Computed values

cubic CuI (100)/cubic CdSe (100) heterostructure, lattice match 3 | hybrid DFT (HSE06) (remark: not checked against measurements) | barrier height for holes going from CuI to CdSe 1.30 eV | barrier height for electrons going from CdSe to CuI 2.46 eV
HfxZr1−xSiO4 (x = 0.25) in No. 141, random substitutional alloy | DFT (r2SCAN) | E_mix 0.1 meV per atom | interaction parameter Ω 0.004 eV per shared site | mass density 5.21 g/cc | relative volume deviation from Vegard's law 0.0 %
TiAl (110)/CdSnAs2 (100) stack | r²SCAN+rVV10 (remark: this method failed a lab check: work of separation) | separation work 1.71 J/m2
monoclinic Ba2CdH6P4O16(011) in No. 14, BaHO2 termination above HO, from the bulk band edges | hybrid DFT (HSE06) | conduction band minimum below the vacuum level 1.15 eV
tetragonal Pt2La2O5 in No. 84, T = 600 K | DFT (r2SCAN) | median free path of the heat carriers 24 nm | median group velocity of heat-carrying phonons 2.4 km/s | median phonon lifetime (heat-carrying modes) 9.3 ps
Sc2Ni4GaSi3 in P-4m2 | DFT (r2SCAN) | scandium 3d occupation number per atom 1.9 | centroid of the occupied Sc 3d PDOS (E_F = 0) -2.21 eV | nickel 3d occupation number per atom 8.9 | centroid of the occupied Ni 3d PDOS (E_F = 0) -2.45 eV | gallium 4s occupation number per atom 1.2 | centroid of the occupied Ga 4s PDOS (E_F = 0) -7.38 eV
interface between Mo2N and Si (001) | r²SCAN with HSE06 band edges (remark: this method failed its lab check) | n-type barrier height 0.52 eV | p-type barrier height 0.60 eV
BiGa2Al(BO3)4 in C2, at 600 K | DFT (r2SCAN) | cubic force at classical thermal amplitudes (% of harmonic) 17 | percentage contribution of four-phonon processes to the scattering of heat-carrying phonons 11 | percent of lattice heat conduction due to interband phonon tunneling 24
MnFe3Ga in P21/m | DFT (r2SCAN) | ΔH_f -0.04 eV per atom
monoclinic SnMgPAs in No. 9 | TASK | direction-averaged hole mass m_h (harmonic mean) 0.331 m_e
Ca4Al2Si2O11 in C2, Al on Ca's site, site 4c at 0.24 0.51 0.22 | r²SCAN with HSE06 band edges | number of singly occupied orbitals in the +1 charge state 0.00 | number of singly occupied orbitals in the 0 charge state 1 | number of singly occupied orbitals in the -1 charge state 0.00
AgNiAuF6 in P-31c | r²SCAN+U | principal EFG component V_zz at the Ag site -1.17 ×10²¹ V/m² | quadrupole asymmetry parameter for silver 0.00 | quadrupole asymmetry parameter for nickel 0.00
monoclinic AlBa2H7 in No. 15 | DFT (r2SCAN) | pressure derivative of the band gap 10.7 meV/GPa | calculated hydrostatic deformation potential of the gap (dE_g/dlnV) -0.37 eV | calculated dE_g^dir/d ln V -0.28 eV | bulk modulus B 34.3 GPa
NiP in P63/mmc | r²SCAN, from the Fermi surface | direction-averaged plasma frequency 6.62 eV
cubic Ir2Sr in No. 227 | DFT (r2SCAN) (remark: metallic, and in good metals electrons carry most of the heat) | ratio of bulk modulus to shear modulus 2.64 | longitudinal wave velocity 4.19 km/s | shear sound velocity 2.10 km/s | average sound velocity 2.36 km/s | Θ_D 263 K | minimal lattice thermal conductivity (k_min) 0.66 W/m·K [observed: Debye temperature = 180 K (calorimetric, T³ term of the low-temperature heat capacity)]
rhombohedral Ni7HgC32O32 in No. 146 | hybrid DFT (HSE06) | calculated E_g (direct) 4.21 eV
tetragonal InHg2AgS4 in No. 121, uniaxial [001] strain of +2% | DFT (r2SCAN) (remark: without LO-TO splitting) | highest-frequency Γ mode without LO–TO splitting 305 cm-1
wurtz-kesterite SnZnLi2Se4, Va_Sn defect | r²SCAN with HSE06 band edges | number of singly occupied orbitals in the +2 charge state 0.00 | number of singly occupied orbitals in the +1 charge state 1 | number of singly occupied orbitals in the 0 charge state 0.00 | number of singly occupied orbitals in the -2 charge state 0.00 | number of singly occupied orbitals in the -3 charge state 1
triclinic Zr3La4O12 in No. 1, F_O defect, site at 0.66 0.49 0.18, multiplicity 1, Wyckoff letter a | r²SCAN with HSE06 band edges | (+1/0) defect level above the top of the valence band 4.53 eV | (+1/0) defect level below the bottom of the conduction band 0.95 eV | (0/-1) defect level above the top of the valence band 5.32 eV | (0/-1) defect level below the bottom of the conduction band 0.16 eV
tetragonal Zn4AuBa2Ge3 in No. 115 | DFT (r2SCAN) | absorption cross section per particle volume (C_abs/V) for a small sphere immersed in water, 400 to 700 nm 13 μm²/μm³ | absorption cross section per particle volume (C_abs/V) for a small sphere immersed in water, 700 to 1350 nm 6.8 μm²/μm³
tetragonal MgCaGe in No. 129 | DFT (PBEsol) (remark: without LO-TO splitting) | highest-frequency Γ mode without LO–TO splitting 285 cm-1
orthorhombic Co2Ca2SiN in No. 71, (010) in-plane biaxial strain of -0.5% | MS1 | average DOS within approximately ±0.2 eV of the Fermi level 0.472 states/eV per atom
orthorhombic Y5Sb4Te in No. 71 | r²SCAN+rVV10 | unscreened Drude plasma energy 3.14 eV | lowest bare plasma energy over all polarisations 2.94 eV | lowest plasmon energy 0.86 eV | interband transition threshold 0.96 eV | extent of the optically clear region above the plasmon energy 0.09 eV | opaque-surface solar absorptance α_sol 62 %
AuAgPdSn in Ama2, on the lattice of AuCuPdSn | DFT (r2SCAN) | reflectivity R(λ = 589 nm) 57.84 % | n at 589 nm 1.933 | k (589 nm) 3.120 | n at 193 nm 1.502 | k (193 nm) 1.729
tetragonal Pt2EuSi2 in No. 139 | DFT (r2SCAN) | maximum spin moment within an atomic sphere 6.72 μB
tetragonal NbHfCrO6 in No. 102 | r²SCAN+U | magnitude of the spin contribution to the chromium magnetic moment in the presence of SOC 2.44 μB
cubic ordered Zr0.75Ti0.25O2 in No. 215 | HSE06+BSE | binding energy of the lowest Q = 0 exciton 0.572 eV | excitation energy of the lowest-lying bright excitonic state 4.658 eV | refractive index at 589 nm including excitonic effects 2.355
tetragonal Cu3Pd4Mg in No. 123 | DFT (r2SCAN) | shear modulus 54.1 GPa | modulus of elasticity in tension 145 GPa | Poisson's ratio σ 0.34 | mass density 9.71 g/cc | bulk modulus B 153 GPa | universal elastic anisotropy (A_U) 2.8
IrPtSi4 in Fddd, Sb substituting for Si, 1 in 16 | DFT (PBEsol) | average DOS within approximately ±0.4 eV of the Fermi level 0.206 states/eV per atom
orthorhombic AlIn5Sc6 in No. 65 | DFT (r2SCAN) | d ln μ/d ln V of the magnetic moment μ 0.56 | bulk modulus B 73.5 GPa
BaTa4S8 in P-1 | r²SCAN+rVV10 | N_5d(E_F) of Ba in states/(eV·Ba atom) 0.097 | N_5d(E_F) of Ta in states/(eV·Ta atom) 0.89 | N_3p(E_F) of S in states/(eV·S atom) 0.12
cubic UScRa2O6 in No. 225 | r²SCAN+U | magnitude of the spin contribution to the uranium magnetic moment in the presence of SOC 0.84 μB